DFT results

compound & space group & case & theory & calculated bandgap [eV] & expt. \\
\hline
TaZrMoP3 & R3 & on the lattice of TaNbMoP3 & HSE06 hybrid DFT & 0.0 & - \\
CuAuZnGeSe4 & I-4 & - & HSE06 hybrid DFT & 0.7 & - \\
Ta2C & P3m1 & - & r2SCAN meta-GGA & 0.0 & Ta2C (hexagonal L'3 type, P63/mmc): band gap 0 eV (a metal, no gap) \\
MgSnF₄ & P1̄, No. 2 & - & r2SCAN meta-GGA & 4.0 & - \\
CdHg₃Zn₂Se₆ & P3m1, No. 156 & using the CdHg₃Zn₂S₆ cell parameters & HSE06 hybrid DFT & 0.9 & - \\
Cs2Ce2Se5 & Cmce & - & HSE06 hybrid DFT & 1.1 & - \\
antiperovskite Mg₃NSb & - & ε_biax = +1.6% in the (001) plane & LAK & 1.0 & Mg3NSb (Pm-3m): smallest direct gap 1.3 eV (film, 295 K, optical absorption onset) \\
Zr2Cu2Ga & Immm & - & r2SCAN meta-GGA & 0.0 & - \\
SrPb₂Te₃ & P3̄m1, No. 164 & (112̄0) facet, slab thickness = 11.5 Å & HSE06 hybrid DFT & 1.4 & - \\
Rb₂NaIrCl₆ & P3̄m1, No. 164 & - & GGA-PBEsol & 2.0 & - \\
Sr₃Al₂As₃P & C2, No. 5 & ε_[100] = +1.2%, uniaxial & r2SCANh & 2.0 & - \\
cerous formate & R3m, No. 160 & - & r2SCAN+U & 1.9 & - \\